Calculated properties

compound  symmetry  case  functional  remark  result  experiment
orthorhombic AlCo$_{2}$Sc  Pmma  -  r²SCAN  -  magnetization M 0.71 μB/atom  -
BaSrVF6  P-31c  (10-10) surface, ending in Sr (out of SrVF2) over 2 F, VF2 (out of SrVF2) and 2 F, from the bulk band edges  HSE  -  surface ionization energy 2.82 eV  -
monoclinic Cu$_{2}$O$_{3}$SeV  Cm  -  LDA+U  -  magnetization M 0.14 μB/atom  -
hexagonal Cu$_{6}$GeNbS$_{8}$  P6$_{3}$mc  for T = 300 K  r²SCAN  metallic, and in good metals electrons carry most of the heat; the lattice part leaves out scattering by electrons, so may be too high  lattice thermal conductivity along the a axis 5.2 W/m-K; κ$_{L}$ along b 5.2 W/m-K; c-axis lattice thermal conductivity 4.0 W/m-K  -
orthorhombic FePTa  Pnma  -  r²SCAN  -  ρ 11.94 g/cm³; formation energy ΔE$_{cp}$ relative to the most competing phases -46 meV per atom; E$_{coh}$ 6.05 eV/atom; D(E$_{F}$) 0.23 per eV per atom  -
Fe7Ga  P4/mmm  (111) surface  r²SCAN  -  surface energy per unit area 2.32 J/m^2  -
orthorhombic O$_{4}$SrTe  Pbcn  (1 1 0) facet  r²SCAN  perhaps lowered by a distortion  surface energy per unit area 0.69 J/m^2  -
tetragonal Nb$_{3}$Ta$_{4}$V  P4/mmm  -  r²SCAN  -  bare plasma frequency ω$_{pl}$ 5.67 eV; root-mean-square Fermi velocity 4.32 ×10⁵ m/s; λ × ρ$_{0}$ 6.93 ×10⁻¹⁶ Ω m²; lowest free-carrier plasma energy 4.37 eV; ħω_p (max) 6.22 eV; figure of merit ρλ along the optimal transport axis 5.64 ×10⁻¹⁶ Ω m²  -
triclinic BiBr$_{5}$CdClIn  P1  -  GGA-PBEsol  -  mean atomic volume 34.2 Å³ per atom  -
hexagonal CePdSb  P6$_{3}$/mmc  -  GGA-PBEsol  -  ΔH$_{f}$ -0.93 eV/atom  -
orthorhombic AgAu$_{2}$Hf  Pmmn  -  r²SCAN  -  avg. Bader vol. (Hf) 13.2 Å^3; avg. Bader vol. (Ag) 16.6 Å^3; avg. Bader vol. (Au) 21.0 Å^3  -
orthorhombic AlCo$_{2}$Gd$_{2}$  Immm  -  r²SCAN  -  mean atomic volume 19.2 Å³ per atom  volume = 19.27 Å³/atom (diffraction)
tetragonal Ir$_{2}$NdZn$_{9}$  I4$_{1}$/amd  (2 1 0) facet  r²SCAN  -  work function φ 4.12 eV  -
orthorhombic CaLiSb  Pnma  -  r2SCAN+rVV10  -  magnetization M 0.00 μB/atom  -
Ga2Si2O7  C2/m  neutral Si-on-Ga antisite, 33-atom cell, from the pure elements  r²SCAN  -  defect formation energy 0.66 eV  -
B2 AlCo  -  -  r²SCAN  -  solar absorptivity of a planar surface 49 %; luminous transmittance in daylight (200 nm film) 0.00 %; plasmonic quality factor −ε$_{1}$/ε$_{2}$ at 555 nm 0.04; reflectance at 555 nm 50 %  -